Calculated properties

Na3Fe2N4 [P-1] | r2SCAN | maximum local moment m_max 2.22 μB | volume magnetization μ0M 0.00 T
MoWC2 [P-3m1] | PET-OMAD-S (machine-learned potential) | VRH shear modulus G 249.5 GPa | Young's modulus (Voigt–Reuss–Hill average) 607.6 GPa | elastic constant C11 607.1 GPa | elastic constant C12 188.3 GPa | elastic constant C13 217.4 GPa | elastic constant C33 803.1 GPa
wurtzite ZnS [No. 186] | PBEsol | ε(0) 8.8; vs observed: ZnS (cubic, F-43m): static permittivity 8.32
ZnSe | AM05 | average volume per atom 22.6 Å3/atom; vs observed: volume 22.76 Å³/atom (diffraction)
BAlSb₂ [No. 115] | r2SCAN | average volume per atom 23.7 Å3/atom
Ti₂VSb [No. 40] | r2SCAN | magnetization M 0.00 Bohr magnetons per atom
BaB₂C₆ [No. 191] | r2SCAN | density 3.16 g/cm^3 | ΔE vs. competing phases -18 meV per atom | E_coh 6.93 eV atom⁻¹ | total DOS at the Fermi energy 0.04 per eV per atom
NaInS₂ [No. 166] | PBEsol, harmonic | lowest zone-centre optic phonon wavenumber calculated with PBEsol (negative when imaginary) 122 cm^-1 | highest Γ-point phonon frequency without LO-TO splitting (PBEsol) 283 cm^-1 | PBEsol-calculated frequency of the lowest-lying cell-doubling phonon (negative for an unstable mode) 45 cm^-1 | most negative imaginary-mode wavenumber calculated with the PBEsol functional (0 if none) 0 cm^-1 | highest phonon frequency calculated with PBEsol 307 cm^-1 | mean vibrational frequency calculated with the PBEsol functional 174 cm^-1; vs observed: NaInS2 (rhombohedral layered, R-3m): highest zone-centre phonon 293 cm⁻¹ (film, 300 K, Raman)
GeS [No. 36] | HSE06 | computed smallest direct band-gap energy Eg,dir 1.11 eV; vs observed: GeS (Pnma): smallest direct gap 1.59 eV (single crystal, 295 K, photoreflectance)
Al₄Sb₂O₉ [No. 55] | r2SCAN | ΔHf -2.69 eV atom⁻¹
CaCoO₂ [No. 166], double counting: following, kelvin: 600 | PBEsol+DMFT at 600 K | relative DMFT spectral weight of the magnetic ions at the poorer gap edge (taken as 0 for no gap or a gap set by a wide band) 79 % | DMFT average long-lived local moment per Co atom 2.9 μB
Co₂Al₃V₅O₂₀ [No. 63] | r2SCAN | computed smallest direct band-gap energy Eg,dir 2.04 eV
CaCd2In [P4/mmm] | PBEsol | density 6.59 g/cm^3 | total DOS at the Fermi energy 0.53 per eV per atom
BrCl₆ [No. 177] | r2SCAN+rVV10 | magnetization M 0.00 Bohr magnetons per atom
α-PbO2-type SnO₂ | r2SCAN0 | computed bandgap energy 3.75 eV; vs observed: SnO2 (Pbcn): band gap 3.74 eV (film, optical transmission)
Ag(100)|NiO|NiO|NiO at −0.3% strain | VASP (PBE+U) | electron work function 3.53 eV | E_ordering 61.0 meV | work per unit area to separate the interface into two free surfaces 0.460 J/m²
double perovskite Gd₂NiRuO₆ | r2SCAN+U | maximum local moment m_max 6.86 μB | volume magnetization μ0M 0.00 T | energy change from FM to the most stable non-FM ordering -17 meV per magnetic atom
Fe₃CrO₆ [No. 148], transition: Curie | r2SCAN+U fit to orders | θCW (fit to energies of magnetic configurations) -845 K | spin-wave bandwidth (total-energy mapping method) 108 meV | Dsw (energy-mapping method) 1515 meV Å²
B2 IrAl [Pm-3m], at 10 GPa | PBE (remark: doubtful) | density of electronic states g(E) within roughly 0.2 eV on either side of the Fermi level 0.256 states/eV per atom
LuCuZnS₃ [No. 160] | a switching path (energies and Berry phases in r2SCAN) | ideal switching field 97.7 MV/cm
OsGa₃ [No. 136] | HSE06 | computed bandgap energy 1.15 eV
Au3Cd [Pm-3m] | r2SCAN | magnetization M 0.00 Bohr magnetons per atom
PaZn₂Al₂ [No. 139] | r2SCAN | average volume per atom 18.2 Å3/atom
HfZrO₄ [No. 119] | HSE06 | computed bandgap energy 5.71 eV